Computed values

## Ni₂MgO₄ [I4₁/a], FM
GGA-PBEsol results
computed bandgap energy: 0.00 eV

## C₂₄H₁₈CuN₂O₈ [P-1]
HSE results
computed bandgap energy: 2.34 eV

## PbGa₂PdCa [I4mm]
optB88-vdW results
computed bandgap energy: 0.00 eV

## Ru₃Sc₃BP₂ [P-62m]
r²SCAN results
computed bandgap energy: 0.00 eV

## CsKrF₃ [Cmmm]
HSE results
computed bandgap energy: 2.28 eV

## Pt₃Ta₅ [Cmmm]
r²SCAN results
computed bandgap energy: 0.00 eV

## TiSiO4 [Cmmm], +4.5% shear strain between [010] and [001]
DD-RSH-CAM results
computed bandgap energy: 3.68 eV

## B2 RhSc [Pm-3m]
r²SCAN results
computed bandgap energy: 0.00 eV
observed: band gap 0 eV (CsCl type, a metal, no gap)

## rock-salt GdN
HSE results
computed bandgap energy: 0.00 eV
observed: GdN (Fm-3m): band gap 0.95 eV (film, 95 nm, optical absorption)

## ZrRh₂Si [Cmcm]
r²SCAN results
computed bandgap energy: 0.00 eV

## Eu₄OBr₆ [P6₃mc]
HSE results
computed bandgap energy: 3.12 eV

## PaBa₂Sb₃ [C2/m]
HSE results
computed bandgap energy: 0.97 eV